compound	volume of the conventional unit cell (lab-measured) [Å³]
Pt12Si5 (Pt12Si5 type, P4/n, 68 atoms per cell)	994
CdTeMoO6 (P-421m, 18 atoms per cell, diffraction)	252.9
C8H7BrO2Ru (P-1, 38 atoms per cell, 298 K, diffraction)	482.9
TiPd2Sn (cubic MnCu2Al-type full Heusler, Fm-3m, Z = 4, 300 K, powder XRD)	254.2
CeFe4Al8 (CeMn4Al8 type, I4/mmm, Z = 2)	398.8
CeS (B1, Fm-3m, Z = 4)	192.7
TbScSb (P4/nmm, Z = 2, 300 K, neutron powder diffraction)	151.3
SrCuSb (P63/mmc, 6 atoms per cell, 295 K, powder XRD)	155.3
Li2CuO2 (Immm, 10 atoms per cell, powder XRD)	98.43
CuGaTe2 (I-42d, Z = 4)	433.1
CaIn (CsCl type, Pm-3m, Z = 1)	57.33
Zn2AsHO5 (Pnnm, 36 atoms per cell, single crystal, single-crystal X-ray diffraction)	434.3